Calculated properties

Calculations on chalcopyrite lithium indium selenide with PBE yield a calculated VBM–CBM gap of 1.57 eV. In experiments on LiInSe2 (Pna21), the band gap is 2.83 eV (298 K).
Calculations on BaSr2Br6 in No. 139 with HSE06 yield a calculated VBM–CBM gap of 5.38 eV.
With PBEsol, we obtain for TaN (tantalum nitride) in No. 109 a calculated VBM–CBM gap of 0.54 eV. Experiment gives TaN (ε, hexagonal, P-62m) a band gap of 0 eV (a metal, no gap).
Calculations on BaNi2Sn in P63/mmc with r²SCAN yield a calculated VBM–CBM gap of 0.00 eV.
With r²SCAN, we obtain for YBO3 in R-3c a calculated VBM–CBM gap of 5.80 eV.
Calculations on an orthorhombic cadmium stannate(010) slab (15.2 Å thick film) with HSE06@PBE yield a calculated VBM–CBM gap of 1.73 eV.
Calculations on Zr2N2IBr in No. 25 with HSE06 yield a calculated VBM–CBM gap of 2.32 eV.
With PBEsol, we obtain for BaSrF4 in P4/mmm (1 + 1 superlattice) a calculated VBM–CBM gap of 6.43 eV.
With DD-r2SCANH, we obtain for karrooite (MgTi2O5) in Cmcm a calculated VBM–CBM gap of 5.20 eV. In experiments on it, the band gap is 3.6 eV (298 K).
With DD-r2SCANH with spin-orbit coupling, we obtain for cubic Rb2KGaF6 a calculated VBM–CBM gap of 12.29 eV.
Calculations on Sb2Te3 in Pnma with r2SCAN+D3(BJ) yield a calculated VBM–CBM gap of 0.45 eV. Experiment gives Sb2Te3 (layered quintuple-layer structure, R-3m) a band gap of 0.2 eV (scanning tunneling spectroscopy).
Calculations on BaSrFe2O5 in No. 5 with HSE06 yield a calculated VBM–CBM gap of 4.24 eV.
With LDA, we obtain for PbCd6S7 in R3m a calculated VBM–CBM gap of 1.18 eV.
With HSE06, we obtain for spinel Y2CdS4 in Fd-3m a calculated VBM–CBM gap of 2.10 eV.
Calculations on YScInN3 in No. 44 with PBE0 yield a calculated VBM–CBM gap of 3.04 eV.
Calculations on Na2LiFeF6 in Fm-3m with HSE06 yield a calculated VBM–CBM gap of 5.11 eV.